DFT results

* Sr-Ni compound Sr2Ni (P-3m1, trigonal): r²SCAN+rVV10 largest local moment 0.31 μB, magnetisation μ0M 0.00 T, magnitude of the spin polarisation of the Fermi-level density of states 0.00 %, energy gain of the FM state over the most stable alternative spin configuration -10 meV per magnetic atom
* KTl2Sn2Br7 (potassium thallium tin bromide) (Imm2, orthorhombic): r²SCAN+rVV10 principal EFG component Vzz at the K site -0.67 ×10²¹ V/m², EFG asymmetry (K) 0.14, magnitude of the K quadrupole coupling constant 0.977 MHz, highest NQR transition frequency for K 0.490 MHz, principal EFG component Vzz at the Tl site -5.67 ×10²¹ V/m², EFG asymmetry (Tl) 0.90
* Co-Au-In compound CoAu2In2 (P-3m1, trigonal): r²SCAN a 4.503 angstrom, lattice parameter c 5.671 angstrom, ρ 11.38 g/cm^3, nearest-neighbor distance averaged over all atoms 2.768 angstrom
* trirutile Li2GeF6, point defect Ge(Li): HSE (3+/+) level relative to the valence band maximum 3.42 eV, (3+/+) level's depth below the conduction band minimum 5.39 eV
* Ra2CaSeO6 (Fm-3m, cubic), (1 1 0) facet, 5.9-Å-thick slab: r²SCAN nearest-neighbor distance averaged over all atoms 2.038 angstrom, slab thickness between the outermost nuclei 5.042 angstrom, shortest nearest-neighbor distance 1.723 angstrom
* Na3InF6 (P21/c), (10-2) surface: r²SCAN+rVV10 (remark: about 1.1 eV more on a face of like energy) surface electron affinity χ from a semilocal functional 2.00 eV, surface ionization potential (semilocal DFT) 8.20 eV
* GaTaO4 (gallium tantalum oxide) (C2/m, monoclinic), (1 1 0) facet, 10.8-Å-thick slab: GGA-PBEsol calculated bandgap energy 3.7 eV; vs measured: bulk GaTaO4 (P2/c): band gap 4.61 eV (powder, diffuse reflectance)
* Sc8NSe4S3 (R-3m, rhombohedral): r²SCAN hyperbolic window width 0.00 eV, average imaginary part of the interband relative permittivity (800–2500 nm) 23
* Mg-Ti-In compound MgTiIn (Pmmn, orthorhombic): r²SCAN plasma energy ħω_p 2.82 eV, square root of the mean-square Fermi velocity 3.87 ×10⁵ m/s, ρ0λ product 27.2 ×10⁻¹⁶ Ω m², minimum plasma energy ħω_p 1.89 eV, ωp,max 3.25 eV, ρ × λ (best axis) 21.5 ×10⁻¹⁶ Ω m²
* Na2K2SSe (P4mm, tetragonal): DD-RSH-CAM calculated Eg^dir 3.376 eV
* Ca2BiSb2 (calcium bismuth antimonide) (Immm, orthorhombic), (100)-plane biaxial strain: +2.4%, cell clamped out of plane: HSE density of states within about 0.2 eV of the Fermi energy 0.375 states/eV per atom, strain energy per atom 10.41 meV/atom, half-trace of the in-plane stress tensor (compression negative) 2.117 GPa
* Pu2Pt2In (P4/mbm): PET-OMat-S (machine-learned potential) (remark: not the ground state) ΔEf -0.8 eV per atom